According to GGA-PBEsol, tetragonal BaO<sub>2</sub> (external pressure of 7.5 GPa) has a wavenumber of the lowest-lying optical phonon at the Brillouin zone centre (negative if imaginary) of 205.7 cm⁻¹, an isotropic average of the lattice thermal conductivity tensor at 300 K of 8.811 W/(m K), a lattice contribution to the thermal conductivity normal to the c axis at 300 K of 9.023 W/(m K), a lattice thermal conductivity parallel to c (300 K) of 8.388 W/(m K) and a κ<sub>l</sub>,avg (300 K, no isotope scattering) of 8.855 W/(m K).
According to GGA-PBEsol, YScInN<sub>3</sub> (I4mm) has a wavenumber of the lowest-lying optical phonon at the Brillouin zone centre (negative if imaginary) of 108.2 cm⁻¹.
At the PET-OMat-S (machine-learned potential) level, wurtzite AlN (P63mc) (at 8 GPa) shows a wavenumber of the lowest-lying optical phonon at the Brillouin zone centre (negative if imaginary) of 228.7 cm⁻¹.
According to PW91, RuCu<sub>2</sub>Al (Fm-3m) has a wavenumber of the lowest-lying optical phonon at the Brillouin zone centre (negative if imaginary) of 176.7 cm⁻¹.
At the MACE-MPA-0 (machine-learned potential) level, KBiO<sub>2</sub> (R-3m) shows a wavenumber of the lowest-lying optical phonon at the Brillouin zone centre (negative if imaginary) of -74.93 cm⁻¹.
According to GGA-PBEsol, ScGaAl<sub>2</sub>N<sub>4</sub> (P-42m) ((001) biaxial strain, ε = +1.2%) has a wavenumber of the lowest-lying optical phonon at the Brillouin zone centre (negative if imaginary) of 204.4 cm⁻¹.
At the MACE-MPA-0+D3(BJ) (machine-learned potential) level, CuGaCl<sub>4</sub> (C2/m) shows a wavenumber of the lowest-lying optical phonon at the Brillouin zone centre (negative if imaginary) of 42.12 cm⁻¹.
At the LDA level, VZn<sub>3</sub> (Pm-3m) (external pressure of 8 GPa) shows a wavenumber of the lowest-lying optical phonon at the Brillouin zone centre (negative if imaginary) of 178.4 cm⁻¹.
According to GGA-PBE, CaF2-type NiSi<sub>2</sub> (external pressure of 8 GPa) has a wavenumber of the lowest-lying optical phonon at the Brillouin zone centre (negative if imaginary) of 331.3 cm⁻¹.
According to GGA-PBEsol, InScAl<sub>2</sub>N<sub>4</sub> (I-4) has a wavenumber of the lowest-lying optical phonon at the Brillouin zone centre (negative if imaginary) of 185.1 cm⁻¹, an average ε<sub>∞</sub> of 6.009, an isotropic average of the lattice thermal conductivity tensor at 300 K of 36.83 W/(m K), a lattice contribution to the thermal conductivity normal to the c axis at 300 K of 38.14 W/(m K), a lattice thermal conductivity parallel to c (300 K) of 34.22 W/(m K) and a κ<sub>l</sub>,avg (300 K, no isotope scattering) of 36.94 W/(m K).
At the Tersoff (force field) level, Si<sub>3</sub>C<sub>5</sub> (P-43m) (-2.25% equibiaxial strain in (001), other strain components zero) shows a wavenumber of the lowest-lying optical phonon at the Brillouin zone centre (negative if imaginary) of 741.9 cm⁻¹.
At the PET-OMAD-S (machine-learned potential) level, In<sub>4</sub>P<sub>2</sub>AsSb (Cm) shows a wavenumber of the lowest-lying optical phonon at the Brillouin zone centre (negative if imaginary) of 36.85 cm⁻¹.
According to GGA-PBEsol, anatase (TiO<sub>2</sub>) has a wavenumber of the lowest-lying optical phonon at the Brillouin zone centre (negative if imaginary) of 139.5 cm⁻¹, an isotropic average of the lattice thermal conductivity tensor at 300 K of 9.424 W/(m K), a lattice contribution to the thermal conductivity normal to the c axis at 300 K of 11.29 W/(m K), a lattice thermal conductivity parallel to c (300 K) of 5.701 W/(m K) and a κ<sub>l</sub>,avg (300 K, no isotope scattering) of 9.453 W/(m K). Experiment gives TiO2 (I41/amd) a thermal conductivity of 13.9 W/(m K) (film, 345 nm, in the basal plane, 295 K, beam-offset time-domain thermoreflectance) and a thermal conductivity of 4.3 W/(m K) (film, 345 nm, along c, 295 K, time-domain thermoreflectance). Experiment gives TiO2 (anatase, I41/amd) a thermal conductivity of 5.7 W/(m K) (300 nm polycrystalline sputtered film, through-thickness, electrical conductivity below 3 S/m, pulsed light heating thermoreflectance).
According to GGA-PBEsol, YScAlN<sub>3</sub> (P3m1) has a wavenumber of the lowest-lying optical phonon at the Brillouin zone centre (negative if imaginary) of 146.5 cm⁻¹.
According to GGA-PBEsol, B2AsSb (R3m) (+1.5% biaxial strain in the (11-20) plane) has a wavenumber of the lowest-lying optical phonon at the Brillouin zone centre (negative if imaginary) of 110.7 cm⁻¹, an isotropic average of the lattice thermal conductivity tensor at 300 K of 261.5 W/(m K), a lattice contribution to the thermal conductivity normal to the c axis at 300 K of 306.1 W/(m K), a lattice thermal conductivity parallel to c (300 K) of 172.3 W/(m K) and a κ<sub>l</sub>,avg (300 K, no isotope scattering) of 328.7 W/(m K).
At the PET-OMat-S (machine-learned potential) level, breithauptite (NiSb) (P63/mmc) (at 15 GPa) shows a wavenumber of the lowest-lying optical phonon at the Brillouin zone centre (negative if imaginary) of 162.2 cm⁻¹.